Simulation summary

hybrid DFT (HSE06) run on Nb2CAs MAX phase finished: isotropic shear modulus = 145 GPa, Young's modulus (isotropic average) = 359 GPa, isotropic Poisson's ratio = 0.240, C11 = 381 GPa, C12 = 122 GPa, C13 = 167 GPa
r2SCAN+rVV10 run on cubic Eu4Bi3 [I-43d] finished: largest sphere-integrated spin magnetic moment = 6.83 Bohr magnetons, energy change from the most favourable altermagnetic order to the most favourable competing order = -2.4 meV per magnetic atom
DFT (r2SCAN) run on hexagonal HfRe2 [P6_3/mmc] finished: elastic stiffness constant C11 = 382 GPa, elastic stiffness constant C12 = 244 GPa, elastic stiffness constant C13 = 202 GPa, elastic stiffness constant C33 = 427 GPa, elastic stiffness constant C44 = 81.5 GPa
a hybrid's calculation of manganese's light (HSE06 ΔSCF on r2SCAN+U's structure, scaled to measurement) run on orthorhombic MgZr2O5 [Cmcm] finished: Mn²⁺ emission energy = 1.87 eV
r2SCAN+rVV10 with HSE06 band edges run on LaYO3(100) deposited on Mg3P2(110) finished: valence band offset (LaYO3 relative to Mg3P2) = -1.94 eV, conduction band offset (LaYO3 relative to Mg3P2) = 2.18 eV
DFT (r2SCAN) run on rhombohedral Ba4Nb2TeO12 [R3m], absolute temperature 300 K finished: lattice component of thermal conductivity (κ_l) = 2.3 W/mK, k_L (no isotope scattering) = 2.3 W/mK, κ_lat (grain size 100 nm) = 1.8 W/mK, lattice thermal diffusivity (D_lat) = 1.0 mm²/s, volumetric heat capacity at constant volume = 2.30 MJ/(m³ K), heat-capacity-weighted phonon–phonon linewidth in per cent of frequency = 2.4
r2SCAN with HSE06 band edges run on TaCr2/Ge(100) Schottky junction (remark: this method failed its lab check) finished: E_c − E_F at the interface = 0.52 eV, E_F − E_v at the interface = 0.13 eV
r2SCAN+rVV10 with HSE06 band edges run on monoclinic Ba3Sn2P4 [P2_1/c], substitutional Se impurity at the P site, Wyckoff 4e, x = 0.07, y = 0.68, z = 0.2 (remark: further charges may be stable) finished: charge-state transition level (1-/1+) referenced to the VBM = 1.28 eV, charge-state transition level (1-/1+) under the CBM = 0.07 eV
r2SCAN+rVV10 run on Ga2ZrBr6 [P21/c] finished: conduction-band effective mass = 2.20 m_e
DFT (r2SCAN) run on tetragonal NbAs [I4_1md], -1% (110) biaxial strain finished: lowest zone-centre optic mode frequency (negative when imaginary) = 150.0 cm-1
r2SCAN+rVV10 with HSE06 band edges run on monoclinic CdZnSe2 [Cm], missing Se atom, 2a site at (0.93, 0, 0.32) (remark: further charges may be stable) finished: zero-phonon line energy E_ZPL for capture of an electron by the defect with charge +1 = 1.12 eV, relaxation energy for electron capture in charge state +1 = 1.06 eV, mean phonon energy E_ph for capture of an electron by the +1 charge state = 8 meV, Huang–Rhys factor S (lower bound, electron capture, q = +1) = 131.6, classical ΔE_b for nonradiative electron capture at charge +1 = 0.00 eV
DFT (r2SCAN) run on orthorhombic YMnC2 [Cmcm] finished: net magnetic moment μ = 0.47 μ_B/atom
r2SCAN+D3(BJ) run on tetragonal Li2LaAlO4 [I-42m] finished: V/N = 11.1 Å³/atom
r2SCAN+U run on trigonal Mg2NiO3 [P-3m1] finished: energy above the ground-state hull = 12 meV atom⁻¹, theoretical density = 4.65 g/cm³
HSE12 run on triclinic C13H6S12 [P-1], 0.5 GPa finished: conduction-band effective mass = 2.87 m_e
r2SCAN+U run on Cs3MoF8 [Cmc21] finished: energy above the ground-state hull = 0.0 meV atom⁻¹, theoretical density = 4.47 g/cm³
DFT (r2SCAN) run on In2Al3P4Sb [R3m], (11-20) surface, 6.1 Å film finished: surface ionization potential (IP) = 5.29 eV
r2SCAN+SOC run on triclinic BaGa2SiS6 [P1], holes finished: Seebeck coefficient S at T = 300 K and doping concentration 1e+18 cm⁻³ = 701 μV/K, Seebeck coefficient S at T = 300 K and doping concentration 1e+19 cm⁻³ = 503 μV/K, Seebeck coefficient S at T = 300 K and doping concentration 1e+20 cm⁻³ = 308 μV/K, Seebeck coefficient S at T = 300 K and doping concentration 1e+21 cm⁻³ = 126 μV/K
r2SCAN+rVV10 run on ZnO-In2O3 glass (molar ratio 88.9:11.1) (remark: a learned potential made the glass) finished: Cahill-Pohl minimum thermal conductivity at 300 K = 0.92 W/mK, Cahill-Pohl minimum thermal conductivity at high temperature = 1.0 W/mK, longitudinal elastic wave speed = 5.09 km s⁻¹, shear wave velocity = 2.43 km s⁻¹
r2SCAN+rVV10 run on monoclinic TlAgGeSe3 [P2_1/m] finished: energy above the ground-state hull = 42 meV atom⁻¹, cohesive energy E_c = 3.25 eV/atom, theoretical density = 6.50 g/cm³, formation enthalpy with spin-orbit coupling = -0.274 eV/atom
DFT-PBEsol run on cubic Y6Al2N [Fm-3m], neutral missing N atom, cell size N_atoms = 36 finished: near-Fermi-level density of states (DOS, window half-width ≈ 0.4 eV) = 0.860 states/eV per atom
r2SCAN+D3(BJ)-ATM run on monoclinic Mg2Zn2Se3S [C2] finished: orientationally averaged electronic relative permittivity ε_r,∞ = 5.019, isotropically averaged refractive index n(λ → ∞) = 2.240
DFT (r2SCAN) run on tetragonal Fe3GeO4 [I-42m] (remark: not the ground state) finished: formation energy per atom = -1.01 eV/atom
DFT (r2SCAN) run on monoclinic HgCd2O3 [C2/m], temperature: 300 finished: r2SCAN-BTE phonon thermal conductivity at 300 K, maximised over all directions = 7.28 W/mK, average LTC at 300 K excluding isotope scattering, from r2SCAN Boltzmann transport calculations = 5.63 W/mK, four-phonon scattering rate of heat-carrying phonons normalized to their total rate at 300 K (Boltzmann equation, r2SCAN functional) = 8.3 %, Λ_50 at 300 K (phonon BTE, r2SCAN) = 27.3 nm, r2SCAN-BTE κ_l ∥ a at 300 K = 4.84 W/mK, r2SCAN lattice thermal conductivity κ_L in the b direction at 300 K from the phonon Boltzmann equation = 5.14 W/mK
DFT (r2SCAN) run on tetragonal SrCu2SiS4 [I-42m] finished: lowest zone-centre optic mode frequency (negative when imaginary) = 57.49 cm-1, orientationally averaged electronic relative permittivity ε_r,∞ = 6.305, isotropically averaged refractive index n(λ → ∞) = 2.511
HSEsol run on BeZn2Te3 [P3m1], at 2 GPa finished: theoretical minimum direct band gap = 2.893 eV
DFT (r2SCAN) run on hexagonal ScZr2 [P6/mmm] finished: CIE 1976 lightness = 79, CIE 1976 a* coordinate = 0.00, CIE b* = -7, chroma C* = 7
hybrid DFT (HSE06) run on ZrNiSn half-Heusler, temperature: 300 finished: maximum directional lattice thermal conductivity κ_lat at T = 300 K (BTE with HSE06 force constants) = 18.15 W/mK, Tr(κ_L)/3 of the isotope-pure crystal at 300 K from the phonon Boltzmann equation with HSE06 = 20.32 W/mK, fraction of the scattering of heat-carrying phonons arising from four-phonon (4ph) processes in an HSE06 Boltzmann transport calculation at 300 K = 4.0 %, mean free path above which phonons carry half of the heat at 300 K (Boltzmann transport, HSE06) = 50.2 nm, κ_lat (a axis, 300 K, HSE06 BTE) = 18.15 W/mK, κ_ph,b (300 K, HSE06 BTE) = 18.15 W/mK; vs observed: thermal conductivity = 18 W/(m K) (single crystal, 295 K, total conductivity)
rev-vdW-DF2 run on trigonal Mo2Ta2S5Se3 [P3m1], 3 GPa finished: near-Fermi-level density of states (DOS, window half-width ≈ 0.4 eV) = 0.454 states/eV per atom
r2SCAN+rVV10 run on monoclinic NaCa2ScCl8 [P2/m] finished: abs(C_Q) for Ca = 0.805 MHz, highest Ca NQR frequency = 0.161 MHz, principal component of the electric field gradient at the scandium site = 1.95 ×10²¹ V/m², η_Q(Sc) = 0.20, abs(C_Q) for Sc = 10.4 MHz, highest Sc NQR frequency = 2.22 MHz
DD-RSH-CAM run on orthorhombic Ag2CdGeS4 [Pmn2_1], missing Ag atom finished: charge-state transition level (1-/1+) referenced to the VBM = 0.50 eV, charge-state transition level (1-/1+) under the CBM = 1.78 eV
r2SCAN+rVV10 with HSE06 band edges run on tetragonal Sr4As2O [I4/mmm], missing O atom (remark: further charges may be stable) finished: no-phonon line energy for hole trapping by the defect in charge state 0 = 1.59 eV, relaxation energy for hole capture in charge state 0 = 0.26 eV, mean phonon energy E_ph for capture of a hole by the 0 charge state = 22 meV, Huang–Rhys factor (lower bound) for hole capture in the 0 charge state = 11.7, classical activation barrier to radiationless hole capture at a centre of charge 0 = 1.66 eV, free-to-bound emission peak (radiative hole capture, initial q = 0) = 1.32 eV